Computed values

Formula & Symmetry & Case & experimental value & Method & Result \\
\hline
tetragonal Ba1 Ga2 Ir2 & I4/mmm, tetragonal & - & - & r2SCAN & volume 20.6 Å³ per atom \\
rock-salt YSb & Fm-3m & - & volume 29.28 Å³/atom (diffraction) & RPBE & volume 30.7 Å³ per atom \\
cubic Cd1 Li2 Sb1 & F$\bar{4}$3m, cubic & - & - & r2SCAN & magnetic moment 0.00 μB per atom \\
triclinic Cr3 O8 & P$\bar{1}$, triclinic & element: Li & - & derived from the filling of voids (a learned potential's choice of filling) & capacity on filling it with Li 92 mAh/g \\
tetragonal Mo1 Nb1 Sb1 & I4/mmm, tetragonal & - & - & r2SCAN & formation energy -0.08 eV per atom \\
HgAl2Te4 & I-4 & - & - & PBEsol & lowest optical phonon at the zone centre (negative if imaginary) 41.98 cm⁻¹; mean lattice thermal conductivity at 300 K 1.816 W/(m K); lattice thermal conductivity across the c axis at 300 K 1.871 W/(m K); lattice thermal conductivity along the c axis at 300 K 1.704 W/(m K); mean lattice thermal conductivity at 300 K with a single isotope of each element 1.831 W/(m K) \\
cubic beryllium carbide & Fm$\bar{3}$m, cubic & +1.6% equibiaxial strain in (001) & unstrained Be2C (Fm-3m): volume 6.77 Å³/atom (diffraction) & PBE & volume 7.1 Å³ per atom \\
CrB-type LaGa & - & - & - & r2SCAN & density 6.18 g/cm³; energy above competing phases -14 meV/atom; cohesive energy 4.08 eV/atom; states at Fermi level 0.65 per eV per atom \\